DFT results

monoclinic CaO6PtSr2 in P2_1/c, no. 14 by r²SCAN → B_0 123 GPa
orthorhombic AlAs2Ga3N2 in Cmm2, no. 35 by r²SCAN → DOS near E_F (about ±0.2 eV) 0.103 states/eV per atom
orthorhombic MoN4Zn3 in Pmn2_1, no. 31, hole carriers by HSE06 with spin–orbit coupling → largest ratio of power factor to scattering time at 300 K with a thermopower of at least 100 μV/K in magnitude 4.7 ×10¹⁰ W/(m K² s)
rhombohedral Li4P2Sr in R-3m, no. 166, interstitial Li (Li_i) by r2SCAN with HSE06 band edges → (+/0) level relative to the valence band maximum 1.62 eV, (+/0) level's depth below the conduction band minimum 0.03 eV
monoclinic O5Y2Zr in C2/c, no. 15, neutral O-site vacancy (V_O) (site 2 of 3), 32-atom simulation cell, with respect to the elemental phases by AM05 (remark: doubtful: it includes the strain energy of another functional's geometry) → formation enthalpy 6.80 eV
tetragonal Fe2Mn in I4_1/amd, no. 141 by r²SCAN → ⟨V_Bader⟩(Mn) 12.5 Å³, ⟨V_Bader⟩(Fe) 13.0 Å³
orthorhombic Al3Ca4Zn in Pmm2, no. 25 by r²SCAN → NN Zn–Al separation 2.66 angstrom, first-neighbor distance r(Al–Al) 2.73 angstrom, NN Ca–Zn separation 3.13 angstrom, NN Ca–Al separation 3.16 angstrom
orthorhombic Te2ZnZr in Amm2, no. 38 by r²SCAN → NN Zn–Te separation 2.79 angstrom, NN Zn–Zr separation 2.87 angstrom
C40 Si2Ta in P6_422, no. 181, (10-10) surface, a half-occupied layer of Ta termination above 2 Si by r²SCAN → outward displacement of the outermost Ta atoms relative to the slab centre -0.30 angstrom
monoclinic Se3Zr in P2_1/m, no. 11 by r2SCAN+rVV10 → specific heat c_v at 298 K 0.288 J/(g K)
orthorhombic GaRh4Sb in Cmcm, no. 63 by r²SCAN → number of 5s electrons per antimony atom in filled states 1.5, centroid of the occupied Sb 5s PDOS (E_F = 0) -10.82 eV, number of 5p electrons per antimony atom in filled states 3.1, centroid of the occupied Sb 5p PDOS (E_F = 0) -5.03 eV
K2IrO4 in C2/m by r²SCAN → E_form -1.28 eV atom⁻¹
tetragonal As2Ga4PSb in P-42m, no. 111, neutral As-on-Sb antisite (As_Sb), 32-atom simulation cell, with respect to the elemental phases by MACE-MPA-0 (machine-learned potential) → formation enthalpy -0.55 eV
trigonal CuS2Sc in P3m1, no. 156 by r²SCAN → average phonon frequency of the Cu atoms 118 cm-1, average phonon frequency of the Sc atoms 200 cm-1, average phonon frequency of the S atoms 260 cm-1
monoclinic Rb2Te3U in C2/m, no. 12 by r2SCAN+rVV10 → magnitude of the U spin magnetic moment with spin-orbit coupling 1.99 Bohr magnetons
orthorhombic CCaN2 in Pnma, no. 62 by r²SCAN → number of 2p electrons per carbon atom in filled states 1.9, barycentre of the filled part of the C 2p band referenced to the valence band edge E_v -4.62 eV, number of 2p electrons per nitrogen atom in filled states 4.1, barycentre of the filled part of the N 2p band referenced to the valence band edge E_v -2.91 eV
orthorhombic LiSi3Sr2 in Fddd, no. 70, (001) surface, 2 Sr termination above LiSi3 by r²SCAN → work function 3.18 eV
orthorhombic CuMnReTa4W in Pmm2, no. 25 by HSE → DOS near E_F (about ±0.4 eV) 0.399 states/eV per atom
MgMoB4 in P6/mmm by r²SCAN → DOS(E_F) 0.16 per eV per atom
triclinic Mn3Pr2S12Sb4 in P-1, no. 2 by r²SCAN → stiffness coefficient c11 75.4 GPa, stiffness coefficient c12 26.0 GPa, stiffness coefficient c13 24.1 GPa, stiffness coefficient c22 69.5 GPa, stiffness coefficient c23 29.1 GPa, stiffness coefficient c33 83.2 GPa
delta-Al3FeSi2 in Pbcn, no. 60 by r²SCAN → magnetic moment 0.00 μ_B/atom
monoclinic GeN2Zn in P2_1/c, no. 14, at T = 600 K by r²SCAN → median mean free path of heat carriers 160 nm, thermal-conductivity-weighted median phonon group velocity 3.5 km/s, median lifetime of heat-carrying phonons 36 ps
LaCo3Ga2 in P6/mmm by r²SCAN → ⟨V_Bader⟩(La) 20.9 Å³, ⟨V_Bader⟩(Co) 14.9 Å³, ⟨V_Bader⟩(Ga) 14.6 Å³
monoclinic Cl8Sr3Tl2 in C2/m, no. 12 by r2SCAN+rVV10 → E_form -2.31 eV atom⁻¹
alpha-Si3N4 in P31c, at 300 K by r²SCAN → κ_L 150 W m-1 K-1, lattice contribution to thermal conductivity in the isotopically pure limit 160 W m-1 K-1, lattice thermal conductivity at a grain size of 100 nm 33 W m-1 K-1, thermal diffusivity due to phonons 74 mm²/s, isochoric heat capacity per unit volume 2.08 MJ/(m³ K), heat-capacity-weighted anharmonic phonon linewidth as a percentage of frequency 0.17 [lab value: thermal conductivity = 59 W/(m K) (300 K)]
orthorhombic Al2Sb6Sr5 in Pbam, no. 55 by r2SCAN+rVV10 → V_zz(Al) 1.72 ×10²¹ V/m², asymmetry parameter η of the Al EFG tensor 0.06, absolute value of the nuclear quadrupole coupling constant of aluminum 6.08 MHz, highest-frequency Al NQR line 1.82 MHz
hexagonal BiClTe in P6_3mc, no. 186, at T = 600 K by r2SCAN+rVV10 → κ_L 1.2 W m-1 K-1, lattice contribution to thermal conductivity in the isotopically pure limit 1.2 W m-1 K-1, lattice thermal conductivity at a grain size of 100 nm 0.93 W m-1 K-1, thermal diffusivity due to phonons 0.94 mm²/s, isochoric heat capacity per unit volume 1.25 MJ/(m³ K), heat-capacity-weighted anharmonic phonon linewidth as a percentage of frequency 6.4
GdCuAl2 in Cmmm by r²SCAN → ⟨q_Bader⟩(Gd) 1.45 e, ⟨q_Bader⟩(Cu) -2.12 e, ⟨q_Bader⟩(Al) 0.33 e
trigonal BaMg5P4 in P-3m1, no. 164, +2.25% strain along the [1-100] axis, no transverse cell relaxation by r²SCAN → average nearest-neighbor distance 2.691 angstrom, shortest bond length from P to its first coordination sphere 2.593 angstrom, maximum distance from P to its first-shell neighbors 2.982 angstrom
rhombohedral MnO8Pt3 in R-3m, no. 166, free-standing 2D crystal, 2-layer slab by rVV10 (remark: not the ground state) → CBM depth below vacuum 6.40 eV
SrZrO3 in R-3c by r²SCAN → crystal density 5.40 g/cm^3 [lab value: SrZrO3 (Pnma): density = 5.48 g/cm³]
tetragonal CaCo4P4Zr in P4/mmm, no. 123 by r²SCAN → magnetization 0.26 T, degree of spin polarisation at the Fermi energy 5 %